- SrCuScS3 (Cmcm), iron at the scandium position (Fe_Sc), at the allowed chemical potentials that minimize its formation energy: r2SCAN with HSE06 band edges (remark: further charges may be stable) formation energy with Fermi level at valence band top (charge 0) 0.97 eV, formation energy with Fermi level at valence band top (charge -1) 1.83 eV, formation energy with Fermi level at valence band top (charge -2) 4.22 eV
- alpha-silicon nitride, arsenic at the nitrogen position (As_N), 6c position, (x, y, z) = (0.0, 0.69, 0.04): HSE06 (remark: further charges may be stable) emission width at 300 K (electron capture at charge +1) 0.63 eV
- thorium oxytelluride (P4/nmm): HSE06 calculated least direct gap 1.42 eV, calculated band gap with spin-orbit coupling 1.06 eV; vs experiment: optical gap = 1.45 eV (at an unstated temperature, by optical absorption, on a single crystal)
- PdAg4Zn4 (I4/mmm): r2SCAN+D3(BJ)-ATM+SOC volume 15 Å³/atom
- LaPt2Sn2 (P2_1/m): r2SCAN absorption of a small sphere in water (400 to 700 nm) 21 μm²/μm³, absorption of a small sphere in water (700 to 1350 nm) 6.3 μm²/μm³
- xenon (P6_3/mmc), biaxially strained by -1.2% in the (0001) plane: LDA volume 48 Å³/atom
- Ca2Mg3Zn (P6_3/mmc): r2SCAN states at the Fermi level per eV per atom of its element (Ca 3d) 0.66, states at the Fermi level per eV per atom of its element (Zn 3d) 0.004
- YAuIn2 (P4/mmm): r2SCAN states at the Fermi level per eV per atom of its element (Y 4d) 0.78, states at the Fermi level per eV per atom of its element (Au 5d) 0.12, states at the Fermi level per eV per atom of its element (In 5s) 0.038, states at the Fermi level per eV per atom of its element (In 5p) 0.31
- Na3ZnF6 (P2_1/c): r2SCAN energy above hull 0.0 meV/atom, cohesive energy 3.58 eV/atom, density 3.38 g/cm³
- LaPd2Sn2 (I4/mmm): r2SCAN interband ε2 (3 eV) 9.0, interband ε2 (5 eV) 9.1
- Rb2Y2BiO6 (C2/m): r2SCAN net moment 0.1 μB/atom
- SrCaNBr (P-3m1), on the lattice of SrCaNI: PBEsol lowest optical phonon at the zone centre (negative if imaginary) 36.06 cm⁻¹, mean electronic relative permittivity 4.995, long-wavelength refractive index (mean over directions) 2.235, birefringence (extraordinary less ordinary index) -0.046
- V3Ir5 (Amm2): r2SCAN lowest optical phonon at the zone centre (negative if imaginary) 93.81 cm⁻¹
- CeBiOS2 (P4/nmm): r2SCAN+rVV10 (remark: the magnetic order is undecided) net moment 0.2 μB/atom
- NaZnCl3 (C2/c): r2SCAN+rVV10 nearest neighbours (Zn–Cl) 2.22 Å, nearest neighbours (Na–Cl) 2.72 Å
- CsK2CeBr6 (P2_1/c): r2SCAN+U volume 41 Å³/atom
- Sr2LaTaO6 (P2_1/c): r2SCAN shifted to the HSE06 gap onset of direct absorption at 1 per μm 5.71 eV, calculated onset above band gap 0.39 eV, onset of direct absorption at 10 per μm 5.96 eV, direct absorption at 589 nm 0.00 per μm, efficiency of an ideal solar cell 0.5 μm thick by direct absorption 0.0 %
- crystalline HfNb gate electrode on a-HfSiO4, with 4.5 O/nm² at the interface: r2SCAN (remark: a learned potential made the glass) work function of the parted electrode 3.728 eV, unrelaxed work of separation 2.478 J/m²
- CaAl2O(BO3)2 (R32): r2SCAN quadrupole coupling size (Al) 11.2 MHz, highest NQR line (Al) 3.35 MHz, field gradient Vzz (B) 2.72 ×10²¹ V/m², field gradient's asymmetry (B) 0.00, quadrupole coupling size (B) 2.67 MHz, highest NQR line (B) 1.34 MHz
- Fe3O2F4 (C2): r2SCAN+U shifted to the HSE06 gap calculated onset above band gap 0.00 eV, onset of direct absorption at 10 per μm 1.34 eV, direct absorption at 589 nm 0.089 per μm, efficiency of an ideal solar cell 0.5 μm thick by direct absorption 11.7 %
- monoclinic zinc tungstate: r2SCAN mean linear thermal expansion (1000 K) 10.3 ppm/K, mean linear thermal expansion (1300 K) 10.4 ppm/K
- GaSiTe3 (P-31m): HSE06 calculated least direct gap 0.85 eV, calculated band gap with spin-orbit coupling 0.41 eV, calculated least direct gap with spin-orbit coupling 0.62 eV
- 1T-niobium ditelluride (P-3m1), (0001)-oriented surface, terminated by Te over Nb: r2SCAN+rVV10 surface energy 0.2 J/m2
- cubic hafnium(IV) nitride: HSE06 bulk modulus in HSE06 225 GPa, shear modulus in HSE06 129 GPa, Young's modulus in HSE06 325 GPa; vs experiment: bulk modulus = 227 GPa (powder, compression measurements)
- Sc2Mn3Fe (P6_3/mmc): PBEsol volume 13 Å³/atom
- BaAg2Cl6 (Immm): r2SCAN+rVV10 plasma frequency 2.55 eV, rms Fermi velocity 4.47 ×10⁵ m/s, resistivity times mean free path 34.9 ×10⁻¹⁶ Ω m², lowest plasma frequency 1.68 eV, highest plasma frequency 3.37 eV, resistivity times mean free path along best axis 21.1 ×10⁻¹⁶ Ω m²
- Pnma YF3(010) on C2/m SrBi2O4(100): r2SCAN+rVV10 with HSE06 band edges valence offset (film less substrate) -5.45 eV, conduction offset (film less substrate) 1.33 eV
- V11Ir (Immm), (001)-oriented surface, 12.5 Å thin film: r2SCAN surface energy 2.9 J/m2
- Hf0.38La0.31Zr0.22Ta0.09Ox glass: r2SCAN (remark: a learned potential made the glass) static dielectric constant 21.280
- cubic Ge(110)/tetragonal InGaP2(100) [zincblende (110)] heterostructure, lattice match 3: r2SCAN+rVV10 with dielectric-dependent hybrid r2SCAN band edges (remark: this method missed its lab check) valence offset (film less substrate) 0.97 eV, conduction offset (film less substrate) -0.32 eV
- Pm-3m CuAu3(110) on F-43m AlAs(110): r2SCAN+rVV10 (remark: this method failed a lab check: work of separation) work of separation 1.89 J/m²
- Ca2TaIr3 (P6_3/mmc): r2SCAN states at the Fermi level per eV per atom of its element (Ca 3d) 0.21, states at the Fermi level per eV per atom of its element (Ta 5d) 0.81, states at the Fermi level per eV per atom of its element (Ir 5d) 0.39